## BaCa(SO4)2 [P-3m1], holes
HSE06+SOC results
thermoelectric power at 300 K and a carrier density of 1e+18 cm⁻³: 665 μV/K
thermoelectric power at 300 K and a carrier density of 1e+19 cm⁻³: 467 μV/K
thermoelectric power at 300 K and a carrier density of 1e+20 cm⁻³: 272 μV/K
thermoelectric power at 300 K and a carrier density of 1e+21 cm⁻³: 102 μV/K

## ScFe2B2C [I4/mmm, no. 139]
DFT (r2SCAN) results
density of electronic states at εF: 0.29 per eV per atom

## Ba7In4 [P-6m2, no. 187]
DFT (r2SCAN) results
elastic tensor component C11: 24.9 GPa
elastic tensor component C12: 20.8 GPa
elastic tensor component C13: 9.1 GPa
elastic tensor component C33: 40.2 GPa
elastic tensor component C44: 10.1 GPa

## Rb2UPuS4 [P2/m]
r²SCAN+rVV10 results
density of electronic states at εF: 0.33 per eV per atom

## VSe2 [C2/m, no. 12]
r²SCAN+rVV10 results
density of electronic states at εF: 0.47 per eV per atom

## BaPtGe3 [I4mm, no. 107]
r²SCAN+SOC results
DOS near EF (about ±0.2 eV): 0.320 states/eV per atom

## AlB2 [P6/mmm, no. 191]
DFT (r2SCAN) results
remark: without LO-TO splitting
ω_max(Γ): 998 cm-1
experimental value: highest zone-centre phonon = 980 cm⁻¹ (hexagonal AlB2-type, Raman scattering)

## SrLa4Y3Se8 [R-3m, no. 166]
r²SCAN+rVV10 results
volume-normalized absorption cross section of a small nanosphere in water (400–700 nm): 34 μm²/μm³
volume-normalized absorption cross section of a small nanosphere in water (700–1350 nm): 20 μm²/μm³

## MgSiF6 [Fm-3m, no. 225]
DFT (r2SCAN) results
Bader partial charge averaged over Mg sites: 1.82 e
Bader partial charge averaged over Si sites: 3.44 e
Bader partial charge averaged over F sites: -0.88 e

## Y3AlO6 [Cmc21, no. 36]
DFT (r2SCAN) results
net magnetic moment μ: 0.00 μB/atom

## Zr5Ti7O24 [P2, no. 3]
DFT (r2SCAN) results
E above hull: 27 meV/atom
cohesive energy of the solid: 7.07 eV/atom
theoretical density: 4.95 g/cm3

## P6/mmm MgB2(10-10)/Immm LiC(101) interface
r²SCAN+rVV10 results
remark: this method failed a lab check: work of separation
work of separation per unit area: 2.03 J/m^2